Simulation summary

Crystal  Space group  Case  experiment  Theory  Remark  Result
monoclinic Ba3Si2P4  C2/c  -  -  HSE06 + spin-orbit coupling  -  undoped conductivity over relaxation time (best conducting, 600 K) 5.6e-05 ×10¹⁸ per Ω m s; undoped conductivity over relaxation time (best conducting, 900 K) 0.0055 ×10¹⁸ per Ω m s; undoped conductivity over relaxation time (second, 600 K) 5.5e-05 ×10¹⁸ per Ω m s; undoped conductivity over relaxation time (second, 900 K) 0.0055 ×10¹⁸ per Ω m s; undoped conductivity over relaxation time (third, 600 K) 1.4e-05 ×10¹⁸ per Ω m s; undoped conductivity over relaxation time (third, 900 K) 0.0018 ×10¹⁸ per Ω m s
orthorhombic InLa2Sb  Cmcm  -  -  r2SCAN+rVV10  -  colour CIELAB (L*) 70; colour CIELAB (a*) 2; colour CIELAB (b*) 0.00; colour CIELAB (C*) 2
triclinic Hg3Te3SO12  P-1  -  volume 15.48 Å³/atom (291 K, diffraction)  r2SCAN+rVV10  -  volume 15.5 Å³/atom
monoclinic Co2Fe5  C2/m  -  -  r2SCAN  -  elastic constant (C44) 131 GPa; elastic constant (C55) 102 GPa; elastic constant (C66) 132 GPa; elastic constant (C15) 23.2 GPa; elastic constant (C25) 1.6 GPa; elastic constant (C35) -32.6 GPa
Nb2PtAu2  Immm  -  -  r2SCAN  -  plasma frequency 4.28 eV; rms Fermi velocity 4.07 ×10⁵ m/s; resistivity times mean free path 12.9 ×10⁻¹⁶ Ω m²; lowest plasma frequency 2.78 eV; highest plasma frequency 5.73 eV; resistivity times mean free path along best axis 7.45 ×10⁻¹⁶ Ω m²
Ga4SnSb2Se  I-42m  -  -  HSE06 with spin-orbit coupling where it matters, averaged at 300 K, over all directions  -  mean hole mass in HSE06 0.36 mₑ
cubic ReErSr2O6  Fm-3m  -  -  r2SCAN  -  shear modulus 66.6 GPa; Young's modulus 176 GPa; Poisson ratio 0.32; density 7.46 g/cm³; hydrostatic bulk modulus 163 GPa; universal anisotropy index 0.88
C16H8F4N2S2  P21/c  -  -  r2SCAN+rVV10 shifted to the HSE06 gap  -  refractive index at 589 nm (along b) 1.85; refractive index at 589 nm (at 18° from a) 1.90; refractive index at 589 nm (at 16° from c) 1.99
ZnNiSnF6  P312  -  -  r2SCAN+U and HSE06  -  highest polar longitudinal frequency 470 cm-1
monoclinic MnCdK2Br6  P21/c  -  -  r2SCAN+U+rVV10  -  mean Bader charge (K) 0.85 e; mean Bader charge (Cd) 1.10 e; mean Bader charge (Mn) 1.37 e; mean Bader charge (Br) -0.69 e
Na2PtC2  P-3m1  at 600 K  -  r2SCAN  -  lattice thermal conductivity within one 100 nm grain (a) 0.81 W/(m K); lattice thermal conductivity within one 100 nm grain (b) 0.81 W/(m K); lattice thermal conductivity within one 100 nm grain (c) 9.0 W/(m K)
triclinic RhEuF6  P-1  -  -  r2SCAN  -  field gradient Vzz (Rh) 1.49 ×10²¹ V/m²; field gradient's asymmetry (Rh) 0.63
monoclinic Au2ZnCl8  C2/c  -  -  r2SCAN+rVV10  -  field gradient Vzz (Zn) 0.36 ×10²¹ V/m²; field gradient's asymmetry (Zn) 0.19; quadrupole coupling size (Zn) 1.06 MHz; highest NQR line (Zn) 0.315 MHz
Cs2NaVSe4  P21/m  -  -  r2SCAN+rVV10  -  quadrupole coupling size (V) 0.853 MHz; highest NQR line (V) 0.170 MHz
hexagonal Co3Zr7  P63mc  -  -  r2SCAN  -  resistivity times mean free path along worst axis 30.1 ×10⁻¹⁶ Ω m²
tetragonal CaB2C2  I4/mcm  p-type transport  -  r2SCAN + spin-orbit coupling  The undoped crystal's own electrons and holes change the coefficient by 10 μV/K or more up to 10¹⁸ per cm³ at 600 K and up to 10¹⁹ at 900 K, and the second set's often at heavier doping and lower temperature too. Those values hang on the gap, and on giving electrons and holes the same relaxation time. r2SCAN usually makes a gap too narrow. HSE06 gives these bands a gap of 0.98 eV  Seebeck coefficient at 300 K (doping 1e+18 per cm³) 568 μV/K; Seebeck coefficient at 300 K (doping 1e+19 per cm³) 371 μV/K; Seebeck coefficient at 300 K (doping 1e+20 per cm³) 186 μV/K; Seebeck coefficient at 300 K (doping 1e+21 per cm³) 67 μV/K